Q: What does r2SCAN+rVV10 give for rhombohedral Co3Mg2Li3O8 (R-3m)?
A: The highest Γ-point phonon frequency without LO–TO splitting is 637 cm-1, the wavenumber of the most intense infrared absorption band is 522 cm-1, the IR intensity ratio I_max/ΣI is 32 %, the IIR of the most intense line is 2882 km/mol per formula unit and the ΣI_IR/V (all modes) is 69.21 km/mol per Å³.

Q: What does DFT (PBEsol) give for cubic Ga2CuCo (Fm-3m)?
A: The calculated Eg is 0.0 eV.

Q: What does r2SCAN meta-GGA give for Pd2PtTl3 (Cccm)?
A: The ΔEf is -0.2 eV atom⁻¹.

Task: estimate the PBE+D3(BJ) result for a freestanding sheet of monoclinic MoW2S6 (Cm) (number of layers: 2).
Answer: cleavage energy Ecl 0.6 J m-2

Task: estimate the PBE+D3(BJ) result for a freestanding sheet of gamma-InSe (number of layers: 2).
Answer: cleavage energy Ecl 0.3 J m-2

Task: estimate the PET-OMAD-S (machine-learned potential) result for orthorhombic FeAs2 (Pnnm).
Answer: incompressibility 142 GPa

Q: What does r2SCAN meta-GGA give for tetragonal CuCl (I4/m)?
A: The volume is 23 Å3/atom.
In experiments on CuCl (P63mc), the volume is 21.25 Å³/atom (diffraction).

Task: estimate the PET-OMat-S (machine-learned potential) result for orthorhombic AlGaPSb (Pmm2).
Answer: lowest zone-centre optic mode frequency (negative when imaginary) 75.94 cm-1

Q: What does r2SCAN meta-GGA give for gamma-CaSO4 (P6222)?
A: The ΔEf is -2.4 eV atom⁻¹.
When it is measured, the formation enthalpy is -1420.8 kJ/mol (β, 298 K, soluble form).

Task: estimate the DFT (PBEsol) result for rock-salt YAs (Fm-3m) (-4.5% biaxial strain in the (001) plane, other dimensions held).
Answer: calculated Eg 0.0 eV

Q: What does HSE06 hybrid DFT give for HfGeTe4 (Cmc21)?
A: The calculated Eg is 0.7 eV.
When it is measured, the optical gap is 0.6 eV (assuming an indirect gap, at room temperature, from a Tauc plot of absorption).

Task: estimate the r2SCAN meta-GGA result for tetragonal MgBaPF (P4/nmm).
Answer: theoretical density 3.96 g/cm³, decomposition energy (negative if stable) -30 meV/atom and cohesive energy 4.31 eV atom⁻¹

Task: estimate the r2SCAN+rVV10 result for Nb2CBr2 (R-3m).
Answer: ΔEf -0.9 eV atom⁻¹

Task: estimate the DFT (PBE) result for orthorhombic MnBaF4 (Cmc21).
Answer: magnetization M 0.0 μ_B/atom

Q: What does PET-OMat-S (machine-learned potential) give for monoclinic AlGaSc2N4 (Cm)?
A: The lowest zone-centre optic mode frequency (negative when imaginary) is 107.2 cm-1.

Task: estimate the r2SCAN+rVV10 result for tetragonal AlCuI2Cl4 (I-42m) (remark: the magnetic order is undecided).
Answer: site magnetic moment (max.) 0.08 μB, μ0M 0.01 T, abs(P(EF)) 58 % and E(lowest non-FM order) − E(FM) 1 meV per magnetic atom

Task: estimate the DFT (PBE) result for AlBP2 (R3m) (-0.8% uniaxial strain along [0001]).
Answer: calculated lowest direct bandgap 1.482 eV

Q: What does DFT (r2SCAN) give for SrMnO3 (Pm-3m) (start: r²SCAN)?
A: The Eg (r2SCAN starting point of G0W0) is 0.91 eV.

Q: What does r2SCAN+rVV10 give for sofiite (Zn2SeO3Cl2)?
A: The theoretical density is 3.78 g/cm³, the decomposition energy (negative if stable) is -1 meV/atom and the cohesive energy is 3.46 eV atom⁻¹.
As measured, it has a density of 3.64 g/cm³ (α, orthorhombic, X-ray density).

Q: What does DFT (PBEsol) give for orthorhombic AuAgNa2S2 (Ibam)?
A: The magnetization M is 0.0 μ_B/atom.

Q: What does r2SCAN+SOC give for the point defect Mo_Hf in rhombohedral ZrHfCN (R3m) (on 1 of 7 sublattice sites)?
A: The electronic density of states near the Fermi level (within about 0.4 eV) is 0.214 states/eV per atom.

Q: What does DFT (PBEsol) give for orthorhombic CrPbO4 (Cmmm)?
A: The magnetization M is 0.3 μ_B/atom.

Task: estimate the r2SCAN, from the Fermi surface result for PdBe12 (I4/mmm).
Answer: mean plasma frequency 3.98 eV

Task: estimate the HSE06 hybrid DFT result for orthorhombic Tl4RbBr5 (Immm).
Answer: calculated Eg 3.2 eV

Task: estimate the HSE06 hybrid DFT result for monoclinic TiMgLi2O4 (P2/c).
Answer: calculated direct band gap 4.99 eV

Task: estimate the PET-OMAD-S (machine-learned potential) result for CsCl-type CdAg (at p = 3 GPa).
Answer: volume 18 Å3/atom
In experiments on CdAg (Pm-3m) at ambient pressure, the volume is 18.46 Å³/atom (diffraction).

Q: What does GW (G₀W₀@PBE) give for cubic BAs (F-43m) (+2.4% biaxial strain in the (001) plane, other dimensions held)?
A: The calculated Eg is 1.5 eV.
In experiments on unstrained BAs (F-43m), the band gap is 1.8 eV (approximate value).

Q: What does r2SCAN meta-GGA give for tetragonal Au4Cr (I4/m)?
A: The incompressibility is 144 GPa.

Q: What does DFT (PBEsol) give for BaIr2P2 (I4/mmm) (compare: structure)?
A: The PBEsol equilibrium volume is 19.40 Å3/atom and the formation energy calculated with the PBEsol functional is -0.899 eV atom⁻¹.
Measurements on it find a volume of 19.58 Å³/atom (diffraction).

Task: estimate the r2SCAN, of the electrons alone, at long wavelengths result for tetragonal Ra2IBrF2 (P4mm).
Answer: refractive index 1.785 and n_max − n_min 0.025

Q: What does r2SCAN+rVV10 give for orthorhombic MgPbSi2Se6 (Fdd2)?
A: The theoretical density is 4.68 g/cm³, the decomposition energy (negative if stable) is 77 meV/atom and the cohesive energy is 3.74 eV atom⁻¹.

Q: What does r2SCAN meta-GGA give for TiMoB2O8 (I-4m2)?
A: The ΔEf is -2.5 eV atom⁻¹.